Q: What does r²SCAN give for Ni2CuZn4 [I4/mmm]?
A: The average Bader charge of Ni is -0.32 e, the average Bader charge of Cu is -0.16 e and the average Bader charge of Zn is 0.20 e.

Q: What does r²SCAN give for Y2GeWO8 [I-4] (remark: signs depend on the cell's orientation)?
A: The nonlinear optical coefficient d14 is 2.61 pm/V and the nonlinear optical coefficient d31 is 0.82 pm/V.

Task: estimate the WC result for H3GaNF3 [Aem2] ((010) biaxial strain, ε = +2.25%).
Answer: cell volume per atom 9.2 A^3/atom
Experiment gives unstrained H3GaNF3 (Aem2) a volume of 9.14 Å³/atom (diffraction).

Task: estimate the HSE06 + SOC result for p-type carriers in BaNiC2 [Amm2].
Answer: thermoelectric power at 600 K and a carrier density of 1e+18 cm⁻³ 592 μV/K, thermoelectric power at 600 K and a carrier density of 1e+19 cm⁻³ 406 μV/K, thermoelectric power at 600 K and a carrier density of 1e+20 cm⁻³ 224 μV/K and thermoelectric power at 600 K and a carrier density of 1e+21 cm⁻³ 97 μV/K

Q: What does HSE06+BSE give for K2LuAlO4 [P2/m] (remark: doubtful)?
A: The electron–hole binding energy of the lowest direct excitonic state is 0.746 eV and the n(589 nm) with excitonic effects is 1.894.

Q: What does DFT-LDA give for Zr2TeSe3 [Pmn21] (remark: doubtful: it includes the strain energy of another functional's geometry)?
A: The formation energy is -1.19 eV atom⁻¹.

Q: What does r2SCAN+rVV10 give for AuH3SBr3 [Pc]?
A: The N_5d(EF) of Au in states/(eV·Au atom) is 0.16, the N_1s(EF) of H in states/(eV·H atom) is 0.00, the N_3p(EF) of S in states/(eV·S atom) is 0.001 and the N_4p(EF) of Br in states/(eV·Br atom) is 0.10.

Task: estimate the r²SCAN result for IrPt2Zn8 [Immm].
Answer: DOS at the Fermi level 0.30 per eV per atom

Q: What does r²SCAN give for LaAg3Ga [Cm]?
A: The EFG Vzz (La) is -3.76 ×10²¹ V/m², the La quadrupolar asymmetry parameter ηQ is 0.58, the magnitude of the La quadrupole coupling constant is 18.7 MHz, the highest nuclear quadrupole resonance frequency of lanthanum is 3.87 MHz, the EFG Vzz (Ga) is 2.57 ×10²¹ V/m² and the Ga quadrupolar asymmetry parameter ηQ is 0.14.

Task: estimate the LAK result for rock-salt zirconium carbide.
Answer: formation energy -0.88 eV atom⁻¹
When it is measured, the formation enthalpy is -48.5 kcal/mol (298 K).

Task: estimate the r2SCAN+rVV10 result for Bi2GeTe4 [R-3m].
Answer: calculated density 7.31 g/cm3, formation energy ΔEcp relative to the most competing phases 22 meV atom⁻¹ and cohesion energy 2.93 eV atom⁻¹
As measured, it has a density of 7.54 g/cm³ (hexagonal, experimental density).

Task: estimate the r²SCAN result for Ac2AgPuO8 [P-1].
Answer: Ag 4d orbital occupancy per atom 9.0, Ag 4d-band center vs. VBM (occupied states) -3.96 eV, Ac 6d orbital occupancy per atom 1.0, Ac 6d-band center vs. VBM (occupied states) -2.38 eV, Ac 5f orbital occupancy per atom 0.4 and Ac 5f-band center vs. VBM (occupied states) -1.80 eV

Task: estimate the r²SCAN result for SrAg3As2 [C2/m].
Answer: DOS at the Fermi level 0.22 per eV per atom

Q: What does r²SCAN give for Ag2TcF6 [P42/mnm]?
A: The mean Tc spin magnetic moment including the spin polarization it induces is 3 μB.

Task: estimate the r2SCAN + SOC result for CrPd6Al [Cmmm].
Answer: MAE density 0.17 MJ/m³ and magnetic anisotropy ΔE 0.12 meV per magnetic atom

Task: estimate the GGA-PBEsol result for FeCo2Ga [Fm-3m] (at 6 GPa).
Answer: bulk modulus B0 243 GPa

Q: What does GGA-PBEsol give for In2Ga3BAs6 [Pmm2] (remark: doubtful: the gap is so narrow that the bands may be crossed or inverted)?
A: The calculated minimum vertical band gap is 0.024 eV.

Q: What does r²SCAN give for TaNi2B4 [Immm]?
A: The bulk modulus B0 is 285 GPa.

Q: What does r²SCAN give for the Ba(3d) photoemission peak of BaAg2S2 [P-3m1] (reference: barium, in space group 229)?
A: The binding energy relative to the valence band maximum is 779.27 eV, the XPS chemical shift is -1.23 eV, the initial-state contribution to the binding energy shift is -2.51 eV and the screening contribution to the core-level shift is 1.27 eV.

Q: What does GGA-PBEsol give for SrMgYWO6 [Cm]?
A: The near-Fermi-level density of states (DOS, window half-width ≈ 0.2 eV) is 0.511 states/eV per atom, the shear modulus (VRH average) is 63.54 GPa, the isotropic Young's modulus in the Voigt–Reuss–Hill (VRH) scheme is 167.4 GPa, the Poisson's ratio (Voigt–Reuss–Hill average) is 0.318, the polycrystalline P-wave velocity is 6.153 km/s and the shear sound speed (polycrystalline) is 3.181 km/s.

Task: estimate the r²SCAN result for Mn5B3 [I4/mcm].
Answer: thermal pressure slope ∂Pth/∂T along a at 300 K 5.5 MPa/K, temperature derivative of thermal pressure in the b direction at 300 K 5.5 MPa/K and temperature derivative of thermal pressure in the c direction at 300 K 5.4 MPa/K

Task: estimate the HSE result for Ba4GeSe2 [I-42d].
Answer: calculated lowest direct bandgap 1.07 eV and calculated Eg^SOC 1.03 eV

Q: What does r2SCAN+U+rVV10 give for VBr3 [P-1]?
A: The single-axis rms displacement u_rms (V, 298 K) is 0.116 Å and the single-axis rms displacement u_rms (Br, 298 K) is 0.133 Å.

Q: What does r2SCAN+U+rVV10 give for CsMnIn2Cl5 [I4/mcm]?
A: The minimum manganese–chlorine bond distance d_min is 2.36 Å, the minimum indium–chlorine bond distance d_min is 3.09 Å and the minimum cesium–chlorine bond distance d_min is 3.52 Å.